First-principles data

At the r2SCAN level, rhombohedral Sc2Zr3 [#166] shows a bulk resistivity times mean free path along the axis where the product is largest of 19.1 ×10⁻¹⁶ Ω m². According to LAK, cubic NbW3 [#225] has a ΔHf of 0.0 eV atom⁻¹. At the HSE06 level, MgAl2(AsO4)2(OH)2·8H2O [P-1] shows a calculated minimum direct energy gap of 6.39 eV and a calculated electronic band gap Eg with SOC included of 6.30 eV. According to r2SCAN, LaPtZn2Al [Imm2] has a mean Bader charge on lanthanum atoms of 1.59 e, a mean Bader charge on platinum atoms of -2.13 e, a mean Bader charge on zinc atoms of -0.35 e and a mean Bader charge on aluminum atoms of 1.24 e. At the HISS level, tetragonal IrAuSn4 [#123] shows a calculated electronic band gap of 0.0 eV. At the r²SCAN+rVV10 shifted to the HSE06 gap level, Cs2CrTiS4 [Fddd] shows a calculated optical absorption onset relative to Eg of 0.07 eV, a photon energy hν at the 10 per micron onset of direct absorption of 3.35 eV, a 589 nm absorption coefficient due to k-conserving transitions of 4.1 per μm and an ideal PCE at 0.5 μm absorber thickness (direct transitions only) of 23.9 %. According to r2SCAN, orthorhombic LaHf4N6 [#63] has a Re εr at 633 nm wavelength of 4.7 and an ε2 at 633 nm of 0.92. According to MACE-MPA-0 (machine-learned potential), ScCoFeGe2 [I-4m2] (-0.75% biaxial strain in the (001) plane) has an energy relative to the unstrained structure of 0.572 meV/atom and a direction-averaged in-plane stress σip (positive for tension) of -0.849 GPa. According to phonons at Γ and the response to a field (r²SCAN+rVV10), rhombohedral CdGe6Te7 [#146] (temperature: 600, carriers: holes, doping: 19) has a static dielectric constant εs (AMSET input) of 88.2 and an effective polar optical phonon energy of 17 meV. According to HSE06, orthorhombic Co2RhNi3Zn6 [#71] has an atomic volume of 12 Å3/atom. At the r²SCAN+SOC level, cubic ScPtSn [#216] shows a calculated electronic band gap of 0.0 eV. At the Meep, on r²SCAN level, tetragonal Pr2CdO2 [#139] shows a wire-grid extinction ratio (ER) at λ = 365 nm of 5.5 dB and a wire grid polarizer transmission (365 nm) of 79 %. According to r2SCAN, monoclinic La3Ga5NbO14 [#5] has a depth of the opposite-spin VBM below the overall VBM of 3.55 eV and an opposite-spin conduction band edge above the CBM of 0.13 eV. At the HSE06 level, orthorhombic HgV2O6 [#38] shows an atomic volume of 18 Å3/atom. Measurements on HgV2O6 (Pbca) find a volume of 11.69 Å³/atom (293 K, diffraction). According to r2SCAN, orthorhombic Th4N2Bi2SO [#21] (biaxial ε∥ = +1%, (100) plane) has an energy relative to the unstrained structure of 2.187 meV/atom and a direction-averaged in-plane stress σip (positive for tension) of 1.592 GPa. According to HSE06, tetragonal HfNb2N [#129] has a lowest zone-center optical phonon frequency (negative if imaginary) of 75.03 cm^-1. According to rVV10, triclinic C12H4F4Cl2Se2 [#2] (remark: doubtful: the cell isn't fully relaxed) has a hole conductivity effective mass (directional harmonic mean) of 1.076 m_0, a Hill-averaged shear modulus GH of 7.66 GPa, a Young's modulus E in the Hill approximation of 20.09 GPa and a Poisson's ratio νH in the Hill approximation of 0.311. According to r²SCAN+SOC, orthorhombic V6Cr5Ga [#71] has an anisotropy energy E_ani of 0.00 meV per magnetic atom. According to PBEsol, Vac_{Ir}× in cubic Fe3Ir [#225] (32-atom simulation cell, Ir-rich chemical potentials) has a formation energy E_f of 2.1 eV. According to r²SCAN with HSE06 band edges, Vac_{Ti} in triclinic Ca4TiN4 [#2] has an unpaired electron number in the q = -2 state of 0.00 and an unpaired electron number in the q = -4 state of 0.00. At the r²SCAN+SOC level, holes in the valence band of half-Heusler LiInGe (remark: The undoped crystal's own electrons and holes change the coefficient by 10 μV/K or more up to 10¹⁸ per cm³ at 300 K, up to 10¹⁹ at 600 K and up to 10²⁰ at 900 K, and the second set's often at heavier doping and lower temperature too. Those values, of which some even have their sign reversed, hang on the gap, and on giving electrons and holes the same relaxation time. r2SCAN can close a real gap) shows a Seebeck coefficient at room temperature and a carrier concentration of 1e+18 cm⁻³ of 82 uV/K, a Seebeck coefficient at room temperature and a carrier concentration of 1e+19 cm⁻³ of 179 uV/K and a Seebeck coefficient at room temperature and a carrier concentration of 1e+20 cm⁻³ of 80 uV/K. According to LDA, the (010) surface of Ti3Ru [Immm] (8.9 Å film) has a calculated electronic band gap of 0.0 eV. According to r2SCAN, the orthorhombic La6Sn3O2(110) surface [#65] has a surface formation energy of 0.7 J/m2. At the HSE06 level, tetragonal VF3 [#88] shows a calculated electronic band gap of 3.0 eV. According to HSE06, orthorhombic LiI·H2O [#51] has a calculated monolayer energy gap of 4.17 eV. According to LDA, CaIrGa6 [P4/mmm] has a DOS within ~0.2 eV of EF of 0.343 states/eV per atom. At the PET-OMat-S (machine-learned potential) level, rhombohedral Zr6Mo [#148] shows a B0 of 88 GPa. According to AK13, monoclinic Mg2Sn2PAs3 [#9] has a hole conductivity effective mass (directional harmonic mean) of 0.475 m_0. According to r²SCAN+rVV10, K2Tl3NpS6 [C2/m] has a mean K Bader volume of 20.5 Å3, a mean Tl Bader volume of 31.7 Å3, a mean Np Bader volume of 16.8 Å3 and a mean S Bader volume of 30.3 Å3. At the r²SCAN+rVV10 shifted to the HSE06 gap level, monoclinic Hg2CdS3 [#9] shows a calculated optical absorption onset relative to Eg of 0.02 eV, a photon energy hν at the 10 per micron onset of direct absorption of 2.23 eV, a 589 nm absorption coefficient due to k-conserving transitions of 9.3 per μm and an ideal PCE at 0.5 μm absorber thickness (direct transitions only) of 30.2 %. According to r²SCAN+U, Ag3NiPd3O8 [C2/m] has a DOS(EF) of 0.24 per eV per atom. At the r2SCAN level, triclinic Hg2Sn2AsSb3 [#1] shows a calculated electronic band gap of 0.0 eV.